Computed values

According to r2SCAN, AgZn6Al5 [C2/m] has a formation energy per atom of 0.03 eV per atom. According to HSE06, B on the S site in Sr3B2S6 [C2/c] (on the 8f position with (x, y, z) = (0.22, 0.31, 0.78)) (remark: further charges may be stable) has a trap level E_t − E_v (+3/+2) of 0.73 eV and a trap depth E_c − E_t (+3/+2) of 2.57 eV. According to r2SCAN+D3(BJ)-ATM, B6As3PSb2 [P1] has an average ε_∞ of 9.961 and a n_avg (long-wavelength limit, mean over directions) of 3.156. According to r2SCAN+rVV10, BiMo2O7(O3) [P21/m] has an E_above_hull of 133 meV atom⁻¹, an E_coh of 4.79 eV per atom, a density ρ of 5.10 g/cm^3 and a SOC-corrected formation energy of -1.433 eV per atom. According to r2SCAN, YNbO4 [I41/amd] has a volume per atom of 14.6 Å3/atom. As measured, YNbO4 (C2/c) has a volume of 12.22 Å³/atom (diffraction). At the r2SCAN level, YbNiGa4 [Cmcm] shows a formation energy per atom of -0.53 eV per atom. According to r2SCAN, Mg5Pd4Cu [P4/mmm] has a formation energy per atom of -0.59 eV per atom. At the r2SCAN level, Y3NiAg2In3 [P-62m] shows a L* of 77, a CIELAB a* of 3, a CIELAB b* (+ yellow, − blue) of 6 and a C* (CIELAB color) of 7. According to r2SCAN, Sr2Pt5Ga4 [Fmmm] has a free-carrier plasma energy without interband screening of 3.60 eV, a minimum Drude plasma frequency over polarization directions of 2.22 eV, a lowest plasmon energy ħω_pl of 12.77 eV, a −ε_1/ε_2 at 633 nm of 0.64 and a solar absorptance α_s (opaque) of 39 %. At the r2SCAN+rVV10 level, a (100)-oriented surface of Rb2In2Te3Se [Fmm2] shows a surface formation energy of 0.27 J m-2. According to r2SCAN, La2Cu4ZnGe3 [P-4m2] has a 5d-projected local density of states at the Fermi level per eV per lanthanum atom of 0.70, a 4f-projected local density of states at the Fermi level per eV per lanthanum atom of 0.087, a 3d-projected local density of states at the Fermi level per eV per copper atom of 0.13, a 3d-projected local density of states at the Fermi level per eV per zinc atom of 0.009, a 4s-projected local density of states at the Fermi level per eV per germanium atom of 0.020 and a 4p-projected local density of states at the Fermi level per eV per germanium atom of 0.37. According to r2SCAN, LaPd2Ag [R-3m] has a Pd quadrupolar coupling constant C_Q (absolute value) of 183 MHz, a highest zero-field quadrupole resonance frequency of the Pd nuclei of 54.8 MHz, a main component V_zz of the EFG tensor at Ag of 10.9 ×10²¹ V/m² and a silver electric field gradient (EFG) asymmetry parameter of 0.00.